formula & symmetry & method & result & experimental value \\
\hline
rhombohedral YMo₆Se₈ & No. 148 & r2SCAN & energy above hull 13 meV/atom; cohesive energy 4.71 eV/atom; states at Fermi level 0.50 per eV per atom; unenhanced Sommerfeld coefficient 17.8 mJ/(mol K²); density 6.97 g/cm³ & - \\
trigonal ZrTi₂C₃ & No. 164 & PBEsol+DMFT at 600 K with a fixed double counting & magnetic ions' share of the states at the poorer edge of the gap by DMFT, taken as 0 if there is no gap or a wide band sets it 0.00 %; electronic heat capacity coefficient by DMFT 2.226 mJ/(mol K²) & - \\
triclinic CaRuO₄ & No. 2 & r2SCAN & vibrational entropy (50 K) 7.8 J/(mol K); vibrational entropy (100 K) 31.2 J/(mol K); vibrational entropy (200 K) 81.6 J/(mol K); vibrational entropy (298 K) 123.6 J/(mol K); vibrational entropy (600 K) 213.0 J/(mol K); vibrational entropy (1000 K) 285.6 J/(mol K) & - \\
tetragonal RhCu₂Ga & No. 123 & PBEsol+DMFT & electronic heat capacity coefficient γ 2.068 mJ/(mol K²) & - \\
rhombohedral Ca₂NiTiO₆ & No. 148 & r2SCAN+U & vibrational entropy (50 K) 8 J/(mol K); vibrational entropy (100 K) 38 J/(mol K); vibrational entropy (200 K) 116 J/(mol K); vibrational entropy (298 K) 184 J/(mol K); vibrational entropy (600 K) 335 J/(mol K); vibrational entropy (1000 K) 456 J/(mol K) & - \\
tetragonal Zr₂TaFe & No. 99 & PBEsol+DMFT & electronic heat capacity coefficient γ 20.028 mJ/(mol K²) & - \\
rhombohedral Ti₅C₄N & No. 166 & r2SCAN & energy above hull 8 meV/atom; cohesive energy 7.06 eV/atom; states at Fermi level 0.20 per eV per atom; unenhanced Sommerfeld coefficient 4.6 mJ/(mol K²); density 5.00 g/cm³ & - \\
tetragonal LaRhIn₅ & No. 123 & r2SCAN & electron phonon coupling lambda 0.26; three lowest branches share of lambda 22 %; superconducting temperature 0.00 K; superconducting temperature anisotropic 0.00 K; Sommerfeld coefficient with phonon enhancement 6.6 mJ/(K² mol of formula units); states of both spins at Fermi level 0.32 per eV per atom & Sommerfeld coefficient 5.698 mJ/(mol K²) (from the heat capacity) \\
orthorhombic La₃Cu₂Si₃ & No. 63 & r2SCAN & energy above hull 47 meV/atom; cohesive energy 4.86 eV/atom; states at Fermi level 0.78 per eV per atom; unenhanced Sommerfeld coefficient 14.72 mJ/(mol K²); density 5.78 g/cm³ & - \\
orthorhombic Cr₂FeN & No. 63 & r2SCAN & energy above hull 277 meV/atom; cohesive energy 4.26 eV/atom; states at Fermi level 0.42 per eV per atom; unenhanced Sommerfeld coefficient 3.96 mJ/(mol K²); density 6.68 g/cm³ & - \\
orthorhombic ordered Sc₀.₅In₀.₅N & No. 47 & PET-OMAD-S (machine-learned potential) & lowest optical phonon at the zone centre (negative if imaginary) 102.8 cm⁻¹; mean linear thermal expansion coefficient at 300 K 10.21 10⁻⁶/K; mean Grüneisen parameter at 300 K 1.991; heat capacity at constant pressure at 300 K 41.24 J/(mol K); entropy at 298.15 K 41.10 J/(mol K) & - \\
monoclinic LiIn₂PaTe₄ & No. 10 & r2SCAN+rVV10 & energy above hull 94 meV/atom; cohesive energy 3.66 eV/atom; states at Fermi level 0.15 per eV per atom; unenhanced Sommerfeld coefficient 2.80 mJ/(mol K²); density 6.38 g/cm³; formation energy with spin-orbit coupling -0.691 eV/atom & - \\